Computed values

According to MACE-MPA-0+D3(BJ) (machine-learned potential), GeZrO4 (space group R-3m) (remark: doubtful: it relaxed to a cell whose proportions differ from the given one's by over 8%) has a lowest optical phonon frequency at Γ (imaginary shown as negative) of -106.5 1/cm. At the PET-OMat-S+D3(BJ) (machine-learned potential) level, B4PAsSb2 (space group I-42m) shows a lowest optical phonon frequency at Γ (imaginary shown as negative) of 165.5 1/cm. According to PBEsol, Li2Sn (space group P6_3/mmc) has a lowest optical phonon frequency at Γ (imaginary shown as negative) of -39.24 1/cm. According to PBE, PbCdSe2 (space group R-3m) has a lowest optical phonon frequency at Γ (imaginary shown as negative) of 47.74 1/cm. At the PBEsol level, cubic Rb2Se shows a lowest optical phonon frequency at Γ (imaginary shown as negative) of 77.88 1/cm. At the SevenNet-l3i5 (machine-learned potential) level, PbSi11 (space group P3m1) shows a lowest optical phonon frequency at Γ (imaginary shown as negative) of 36.84 1/cm. According to PBE, CdZn2SSe2 (space group I-4m2) has a lowest optical phonon frequency at Γ (imaginary shown as negative) of 48.61 1/cm. Experimentally, unstrained Lu (P63/mmc) has a resistivity of 76.6 μΩ cm (in the basal plane, 295 K, handbook value), a resistivity of 34.7 μΩ cm (along c, 295 K, handbook value) and an electron–phonon coupling constant of 0.31. At the PBEsol level, hexagonal close-packed Lu (-2% uniaxial deformation along [0001]) shows a lowest optical phonon frequency at Γ (imaginary shown as negative) of 76.40 1/cm, a phonon-limited in-plane resistivity ρab at 300 K of 49.96 micro-ohm cm, a phonon-induced electrical resistivity in the c direction at 300 K of 21.50 micro-ohm cm, an electron-phonon mass enhancement parameter λ of 0.553 and a 300 K electron mean free path of 2.929 nm. According to r2SCAN, NaCl (+1.5% biaxial strain parallel to (001), zero out-of-plane strain) has a lowest optical phonon frequency at Γ (imaginary shown as negative) of 161.3 1/cm. According to PBEsol, ZnGeN2 (space group R-3m) (-2.4% equibiaxial strain in (0001)) has a lowest optical phonon frequency at Γ (imaginary shown as negative) of 102.4 1/cm, a mean phonon thermal conductivity κph at a temperature of 300 K of 9.533 W/(m K), a κph(300 K) perpendicular to the c axis of 11.69 W/(m K), a lattice thermal conductivity κL along c at 300 K of 5.228 W/(m K) and a direction-averaged lattice contribution to the thermal conductivity at 300 K with every element isotopically pure of 9.798 W/(m K). At the optB88-vdW level, YGaN2 (space group P-4m2) shows a lowest optical phonon frequency at Γ (imaginary shown as negative) of 155.5 1/cm. At the PBEsol level, a 2D form of WMoS2Se2 (both in-plane lattice constants changed by +1.5%) shows a lowest optical phonon frequency at Γ (imaginary shown as negative) of 112.7 1/cm. According to PET-OMat-S (machine-learned potential), C15 ZrV2 (space group Fd-3m) has a lowest optical phonon frequency at Γ (imaginary shown as negative) of 101.4 1/cm. According to PBEsol, Li3Sb (space group Fm-3m) (-1% uniaxial deformation along [111]) has a lowest optical phonon frequency at Γ (imaginary shown as negative) of 180.1 1/cm. According to WC, α-Ti (+1.6% biaxial strain parallel to (0001), zero out-of-plane strain) has a lowest optical phonon frequency at Γ (imaginary shown as negative) of 129.6 1/cm. According to MACE-MPA-0 (machine-learned potential), TiMoCu2 (space group P4mm) has a lowest optical phonon frequency at Γ (imaginary shown as negative) of 117.1 1/cm. At the r2SCAN level, AlB2-type VB2 shows a lowest optical phonon frequency at Γ (imaginary shown as negative) of 476.6 1/cm. According to MACE-MPA-0 (machine-learned potential), TiAg3 (space group P4/mmm) has a lowest optical phonon frequency at Γ (imaginary shown as negative) of 73.18 1/cm. At the PET-MAD-S 1.6 (machine-learned potential) level, AlB2-type ScB2 shows a lowest optical phonon frequency at Γ (imaginary shown as negative) of 423.0 1/cm. In the lab, TiO2 (I41/amd) shows a thermal conductivity of 13.9 W/(m K) (film, 345 nm, in the basal plane, 295 K, beam-offset time-domain thermoreflectance) and a thermal conductivity of 4.3 W/(m K) (film, 345 nm, along c, 295 K, time-domain thermoreflectance). In the lab, TiO2 (anatase, I41/amd) shows a thermal conductivity of 5.7 W/(m K) (300 nm polycrystalline sputtered film, through-thickness, electrical conductivity below 3 S/m, pulsed light heating thermoreflectance). According to PET-OMAD-S (machine-learned potential), anatase TiO2 (pressure: 1.5 GPa) has a lowest optical phonon frequency at Γ (imaginary shown as negative) of 129.6 1/cm, a mean phonon thermal conductivity κph at a temperature of 300 K of 9.098 W/(m K), a κph(300 K) perpendicular to the c axis of 10.87 W/(m K), a lattice thermal conductivity κL along c at 300 K of 5.564 W/(m K) and a direction-averaged lattice contribution to the thermal conductivity at 300 K with every element isotopically pure of 9.125 W/(m K). At the PBEsol level, β-SiC (+1% equibiaxial strain in (001)) shows a lowest optical phonon frequency at Γ (imaginary shown as negative) of 774.5 1/cm. At the LDA level, LiBSe2 (space group P3m1) shows a lowest optical phonon frequency at Γ (imaginary shown as negative) of 56.34 1/cm. At the PET-OMAD-S (machine-learned potential) level, TiVSiGe (space group Cmm2) shows a lowest optical phonon frequency at Γ (imaginary shown as negative) of -34.84 1/cm. At the r2SCAN level, half-Heusler TaFeSb shows a lowest optical phonon frequency at Γ (imaginary shown as negative) of 181.1 1/cm. At the SevenNet-0 (machine-learned potential) level, AuNi2Si (space group Fm-3m) shows a lowest optical phonon frequency at Γ (imaginary shown as negative) of 107.7 1/cm. At the PBEsol level, cubic perovskite CsHgF3 (pressure: 10 GPa) shows a lowest optical phonon frequency at Γ (imaginary shown as negative) of -28.80 1/cm. Experimentally, SbCuS2 (Pnma) has a thermal conductivity of 1.5 W/(m K) (300 K). According to PBEsol, SbCuS2 (space group P3m1) has a lowest optical phonon frequency at Γ (imaginary shown as negative) of 55.27 1/cm, a mean phonon thermal conductivity κph at a temperature of 300 K of 2.488 W/(m K), a κph(300 K) perpendicular to the c axis of 2.792 W/(m K), a lattice thermal conductivity κL along c at 300 K of 1.881 W/(m K) and a direction-averaged lattice contribution to the thermal conductivity at 300 K with every element isotopically pure of 2.493 W/(m K). According to PET-OMAD-S (machine-learned potential), SnPb2S2Se (space group I4/mmm) has a lowest optical phonon frequency at Γ (imaginary shown as negative) of 29.92 1/cm. At the PBEsol level, half-Heusler LiAlSi (-1% equibiaxial strain in (110)) shows a lowest optical phonon frequency at Γ (imaginary shown as negative) of 350.7 1/cm. At the PET-OMat-S (machine-learned potential) level, Ti3W3Al2 (space group R32) shows a lowest optical phonon frequency at Γ (imaginary shown as negative) of 74.30 1/cm. According to PET-MAD-S 1.6 (machine-learned potential), D022 TiAl3 (space group I4/mmm) has a lowest optical phonon frequency at Γ (imaginary shown as negative) of 205.5 1/cm. According to PET-OMAD-S+D3(BJ) (machine-learned potential), CaMg7Si4 (space group P-43m) has a lowest optical phonon frequency at Γ (imaginary shown as negative) of 142.6 1/cm.